Computed values

Th(AsO4)F (space group C2/m) was studied in r²SCAN, where its constant-volume heat capacity at 50 K equals 29.4 J/(mol K), its constant-volume heat capacity at 100 K equals 67.2 J/(mol K), its constant-volume heat capacity at 200 K equals 112.0 J/(mol K), its constant-volume heat capacity at 298 K equals 134.4 J/(mol K), its constant-volume heat capacity at 600 K equals 160.3 J/(mol K) and its constant-volume heat capacity at 1000 K equals 168.7 J/(mol K).
Ta2AlO6 (space group P4_2/mnm) was studied in r²SCAN, where its constant-volume heat capacity at 50 K equals 18.9 J/(mol K), its constant-volume heat capacity at 100 K equals 55.8 J/(mol K), its constant-volume heat capacity at 200 K equals 123.3 J/(mol K), its constant-volume heat capacity at 298 K equals 162.9 J/(mol K), its constant-volume heat capacity at 600 K equals 205.2 J/(mol K) and its constant-volume heat capacity at 1000 K equals 216.9 J/(mol K).
magnesium germanium nitride (MgGeN2) (space group I-42d) was studied in r²SCAN, where its constant-volume heat capacity at 50 K equals 4.8 J/(mol K), its constant-volume heat capacity at 100 K equals 20.4 J/(mol K), its constant-volume heat capacity at 200 K equals 49.2 J/(mol K), its constant-volume heat capacity at 298 K equals 68.0 J/(mol K), its constant-volume heat capacity at 600 K equals 89.6 J/(mol K) and its constant-volume heat capacity at 1000 K equals 95.6 J/(mol K).
CuYS2 (space group P3m1) was studied in r²SCAN, where its constant-volume heat capacity at 50 K equals 26.0 J/(mol K), its constant-volume heat capacity at 100 K equals 57.2 J/(mol K), its constant-volume heat capacity at 200 K equals 84.0 J/(mol K), its constant-volume heat capacity at 298 K equals 92.0 J/(mol K), its constant-volume heat capacity at 600 K equals 97.6 J/(mol K) and its constant-volume heat capacity at 1000 K equals 99.2 J/(mol K).
MgHf2O5 (space group Cmcm) was studied in r²SCAN, where its constant-volume heat capacity at 50 K equals 22.4 J/(mol K), its constant-volume heat capacity at 100 K equals 61.6 J/(mol K), its constant-volume heat capacity at 200 K equals 120.0 J/(mol K), its constant-volume heat capacity at 298 K equals 152.0 J/(mol K), its constant-volume heat capacity at 600 K equals 184.8 J/(mol K) and its constant-volume heat capacity at 1000 K equals 193.6 J/(mol K).
Within r²SCAN, Er4Na5Si4O16F (space group I-4) is found to have a constant-volume heat capacity at 50 K of 90 J/(mol K), a constant-volume heat capacity at 100 K of 255 J/(mol K), a constant-volume heat capacity at 200 K of 450 J/(mol K), a constant-volume heat capacity at 298 K of 552 J/(mol K), a constant-volume heat capacity at 600 K of 678 J/(mol K) and a constant-volume heat capacity at 1000 K of 720 J/(mol K).
GeOSe (space group P2_1/c) was studied in r²SCAN+rVV10, where its constant-volume heat capacity at 50 K equals 19.8 J/(mol K), its constant-volume heat capacity at 100 K equals 36.3 J/(mol K), its constant-volume heat capacity at 200 K equals 54.0 J/(mol K), its constant-volume heat capacity at 298 K equals 61.8 J/(mol K), its constant-volume heat capacity at 600 K equals 70.5 J/(mol K) and its constant-volume heat capacity at 1000 K equals 73.2 J/(mol K).
Within r²SCAN+rVV10, rubidium cadmium trichloride (RbCdCl3) (space group Pnma) is found to have a constant-volume heat capacity at 50 K of 53.0 J/(mol K), a constant-volume heat capacity at 100 K of 92.5 J/(mol K), a constant-volume heat capacity at 200 K of 114.5 J/(mol K), a constant-volume heat capacity at 298 K of 120.0 J/(mol K), a constant-volume heat capacity at 600 K of 123.5 J/(mol K) and a constant-volume heat capacity at 1000 K of 124.5 J/(mol K).
CuSmCaO3Cl (space group P4/nmm) was studied in r²SCAN, where its constant-volume heat capacity at 50 K equals 28.7 J/(mol K), its constant-volume heat capacity at 100 K equals 77.0 J/(mol K), its constant-volume heat capacity at 200 K equals 127.4 J/(mol K), its constant-volume heat capacity at 298 K equals 148.4 J/(mol K), its constant-volume heat capacity at 600 K equals 167.3 J/(mol K) and its constant-volume heat capacity at 1000 K equals 171.5 J/(mol K).
Within r²SCAN+rVV10, potassium bromoplatinite (K2PtBr4) (space group P4/mmm) is found to have a constant-volume heat capacity at 50 K of 88.2 J/(mol K), a constant-volume heat capacity at 100 K of 137.9 J/(mol K), a constant-volume heat capacity at 200 K of 163.8 J/(mol K), a constant-volume heat capacity at 298 K of 169.4 J/(mol K), a constant-volume heat capacity at 600 K of 173.6 J/(mol K) and a constant-volume heat capacity at 1000 K of 174.3 J/(mol K).
LuO2H2Cl (space group P2_1/m) was studied in r²SCAN+rVV10, where its constant-volume heat capacity at 50 K equals 18.0 J/(mol K), its constant-volume heat capacity at 100 K equals 43.8 J/(mol K), its constant-volume heat capacity at 200 K equals 78.0 J/(mol K), its constant-volume heat capacity at 298 K equals 97.8 J/(mol K), its constant-volume heat capacity at 600 K equals 121.2 J/(mol K) and its constant-volume heat capacity at 1000 K equals 130.8 J/(mol K).
Within r²SCAN, SnInCuS4 (space group Imma) is found to have a constant-volume heat capacity at 50 K of 44.1 J/(mol K), a constant-volume heat capacity at 100 K of 95.9 J/(mol K), a constant-volume heat capacity at 200 K of 144.9 J/(mol K), a constant-volume heat capacity at 298 K of 159.6 J/(mol K), a constant-volume heat capacity at 600 K of 170.8 J/(mol K) and a constant-volume heat capacity at 1000 K of 172.9 J/(mol K).
Within r²SCAN, BeB2C2 (space group Pmmn) is found to have a constant-volume heat capacity at 50 K of 1.0 J/(mol K), a constant-volume heat capacity at 100 K of 7.5 J/(mol K), a constant-volume heat capacity at 200 K of 32.0 J/(mol K), a constant-volume heat capacity at 298 K of 55.0 J/(mol K), a constant-volume heat capacity at 600 K of 95.5 J/(mol K) and a constant-volume heat capacity at 1000 K of 112.5 J/(mol K).
EuLa2S4 (space group I-42d) was studied in r²SCAN, where its constant-volume heat capacity at 50 K equals 51.8 J/(mol K), its constant-volume heat capacity at 100 K equals 111.3 J/(mol K), its constant-volume heat capacity at 200 K equals 153.3 J/(mol K), its constant-volume heat capacity at 298 K equals 164.5 J/(mol K), its constant-volume heat capacity at 600 K equals 172.2 J/(mol K) and its constant-volume heat capacity at 1000 K equals 173.6 J/(mol K).
GaScCu2O4 (space group P-3m1) was studied in r²SCAN, where its constant-volume heat capacity at 50 K equals 31.2 J/(mol K), its constant-volume heat capacity at 100 K equals 68.8 J/(mol K), its constant-volume heat capacity at 200 K equals 124.8 J/(mol K), its constant-volume heat capacity at 298 K equals 155.2 J/(mol K), its constant-volume heat capacity at 600 K equals 186.4 J/(mol K) and its constant-volume heat capacity at 1000 K equals 194.4 J/(mol K).
Experimentally, FeCl3 (R-3) has a heat capacity of 96.65 J/(mol K) (298 K). Within r²SCAN+U+rVV10, FeCl3 (space group P312) is found to have a constant-volume heat capacity at 50 K of 25.6 J/(mol K), a constant-volume heat capacity at 100 K of 57.6 J/(mol K), a constant-volume heat capacity at 200 K of 84.4 J/(mol K), a constant-volume heat capacity at 298 K of 92.0 J/(mol K), a constant-volume heat capacity at 600 K of 97.6 J/(mol K) and a constant-volume heat capacity at 1000 K of 99.2 J/(mol K).
In the lab, SiC (6H, P63mc) shows a heat capacity of 27 J/(mol K) (300 K). Within r²SCAN, 24R-carborundum (SiC) (space group R3m) is found to have a constant-volume heat capacity at 50 K of 0.4 J/(mol K), a constant-volume heat capacity at 100 K of 4.2 J/(mol K), a constant-volume heat capacity at 200 K of 16.0 J/(mol K), a constant-volume heat capacity at 298 K of 26.4 J/(mol K), a constant-volume heat capacity at 600 K of 41.4 J/(mol K) and a constant-volume heat capacity at 1000 K of 46.6 J/(mol K).
Pt3ZnO8 (space group R-3m) was studied in r²SCAN+rVV10, where its constant-volume heat capacity at 50 K equals 36 J/(mol K), its constant-volume heat capacity at 100 K equals 80 J/(mol K), its constant-volume heat capacity at 200 K equals 166 J/(mol K), its constant-volume heat capacity at 298 K equals 220 J/(mol K), its constant-volume heat capacity at 600 K equals 275 J/(mol K) and its constant-volume heat capacity at 1000 K equals 290 J/(mol K).
YbCuBi (space group P63mc) was studied in r²SCAN, where its constant-volume heat capacity at 50 K equals 43.8 J/(mol K), its constant-volume heat capacity at 100 K equals 63.9 J/(mol K), its constant-volume heat capacity at 200 K equals 71.7 J/(mol K), its constant-volume heat capacity at 298 K equals 73.5 J/(mol K), its constant-volume heat capacity at 600 K equals 74.4 J/(mol K) and its constant-volume heat capacity at 1000 K equals 74.7 J/(mol K).
MnCe2N3 (space group Immm) was studied in r²SCAN, where its constant-volume heat capacity at 50 K equals 19.2 J/(mol K), its constant-volume heat capacity at 100 K equals 56.4 J/(mol K), its constant-volume heat capacity at 200 K equals 103.8 J/(mol K), its constant-volume heat capacity at 298 K equals 123.6 J/(mol K), its constant-volume heat capacity at 600 K equals 142.2 J/(mol K) and its constant-volume heat capacity at 1000 K equals 147.0 J/(mol K).
cubic BiAuCa was studied in r²SCAN+rVV10, where its constant-volume heat capacity at 50 K equals 38.7 J/(mol K), its constant-volume heat capacity at 100 K equals 59.7 J/(mol K), its constant-volume heat capacity at 200 K equals 70.2 J/(mol K), its constant-volume heat capacity at 298 K equals 72.6 J/(mol K), its constant-volume heat capacity at 600 K equals 74.4 J/(mol K) and its constant-volume heat capacity at 1000 K equals 74.7 J/(mol K).
Ru2YP2 (space group I4/mmm) was studied in r²SCAN, where its constant-volume heat capacity at 50 K equals 21.0 J/(mol K), its constant-volume heat capacity at 100 K equals 58.5 J/(mol K), its constant-volume heat capacity at 200 K equals 97.5 J/(mol K), its constant-volume heat capacity at 298 K equals 111.0 J/(mol K), its constant-volume heat capacity at 600 K equals 121.0 J/(mol K) and its constant-volume heat capacity at 1000 K equals 123.5 J/(mol K).
β-hafnium nitride bromide (HfNBr) was studied in r²SCAN+rVV10, where its constant-volume heat capacity at 50 K equals 17.1 J/(mol K), its constant-volume heat capacity at 100 K equals 36.6 J/(mol K), its constant-volume heat capacity at 200 K equals 53.1 J/(mol K), its constant-volume heat capacity at 298 K equals 61.5 J/(mol K), its constant-volume heat capacity at 600 K equals 70.5 J/(mol K) and its constant-volume heat capacity at 1000 K equals 73.2 J/(mol K).
cesium hexafluorostannate(IV) (Cs2SnF6) (space group P-3m1) was studied in r²SCAN, where its constant-volume heat capacity at 50 K equals 80.1 J/(mol K), its constant-volume heat capacity at 100 K equals 128.7 J/(mol K), its constant-volume heat capacity at 200 K equals 176.4 J/(mol K), its constant-volume heat capacity at 298 K equals 197.1 J/(mol K), its constant-volume heat capacity at 600 K equals 216.9 J/(mol K) and its constant-volume heat capacity at 1000 K equals 221.4 J/(mol K).
Within r²SCAN, Hf4C3 (space group R-3m) is found to have a constant-volume heat capacity at 50 K of 30.1 J/(mol K), a constant-volume heat capacity at 100 K of 71.4 J/(mol K), a constant-volume heat capacity at 200 K of 112.7 J/(mol K), a constant-volume heat capacity at 298 K of 137.2 J/(mol K), a constant-volume heat capacity at 600 K of 163.1 J/(mol K) and a constant-volume heat capacity at 1000 K of 170.1 J/(mol K).
MnCoBi2O6 (space group C2/c) was studied in r²SCAN+U, where its constant-volume heat capacity at 50 K equals 41 J/(mol K), its constant-volume heat capacity at 100 K equals 91 J/(mol K), its constant-volume heat capacity at 200 K equals 165 J/(mol K), its constant-volume heat capacity at 298 K equals 202 J/(mol K), its constant-volume heat capacity at 600 K equals 235 J/(mol K) and its constant-volume heat capacity at 1000 K equals 244 J/(mol K).
Al2InF9 (space group P321) was studied in r²SCAN, where its constant-volume heat capacity at 50 K equals 34 J/(mol K), its constant-volume heat capacity at 100 K equals 96 J/(mol K), its constant-volume heat capacity at 200 K equals 186 J/(mol K), its constant-volume heat capacity at 298 K equals 233 J/(mol K), its constant-volume heat capacity at 600 K equals 280 J/(mol K) and its constant-volume heat capacity at 1000 K equals 292 J/(mol K).
Within r²SCAN, Ca10V3O24P3F2 (space group P-6) is found to have a constant-volume heat capacity at 50 K of 126 J/(mol K), a constant-volume heat capacity at 100 K of 353 J/(mol K), a constant-volume heat capacity at 200 K of 626 J/(mol K), a constant-volume heat capacity at 298 K of 764 J/(mol K), a constant-volume heat capacity at 600 K of 945 J/(mol K) and a constant-volume heat capacity at 1000 K of 1004 J/(mol K).
Measurements on La2O3 (P-3m1) find a heat capacity of 108.8 J/(mol K) (298.15 K, evaluated compilation). hexagonal La2O3 (space group P-3m1) was studied in r²SCAN, where its constant-volume heat capacity at 50 K equals 24.5 J/(mol K), its constant-volume heat capacity at 100 K equals 56.5 J/(mol K), its constant-volume heat capacity at 200 K equals 93.0 J/(mol K), its constant-volume heat capacity at 298 K equals 107.5 J/(mol K), its constant-volume heat capacity at 600 K equals 120.0 J/(mol K) and its constant-volume heat capacity at 1000 K equals 123.0 J/(mol K).
Ca3AlAs3 (space group Pnma) was studied in r²SCAN, where its constant-volume heat capacity at 50 K equals 45.5 J/(mol K), its constant-volume heat capacity at 100 K equals 107.8 J/(mol K), its constant-volume heat capacity at 200 K equals 151.2 J/(mol K), its constant-volume heat capacity at 298 K equals 163.1 J/(mol K), its constant-volume heat capacity at 600 K equals 171.5 J/(mol K) and its constant-volume heat capacity at 1000 K equals 173.6 J/(mol K).
AgSi2BO6 (space group C2/c) was studied in r²SCAN, where its constant-volume heat capacity at 50 K equals 28 J/(mol K), its constant-volume heat capacity at 100 K equals 60 J/(mol K), its constant-volume heat capacity at 200 K equals 113 J/(mol K), its constant-volume heat capacity at 298 K equals 151 J/(mol K), its constant-volume heat capacity at 600 K equals 210 J/(mol K) and its constant-volume heat capacity at 1000 K equals 233 J/(mol K).
Within r²SCAN+rVV10, Sn2Sr5As6 (space group Pbam) is found to have a constant-volume heat capacity at 50 K of 135 J/(mol K), a constant-volume heat capacity at 100 K of 246 J/(mol K), a constant-volume heat capacity at 200 K of 300 J/(mol K), a constant-volume heat capacity at 298 K of 313 J/(mol K), a constant-volume heat capacity at 600 K of 321 J/(mol K) and a constant-volume heat capacity at 1000 K of 324 J/(mol K).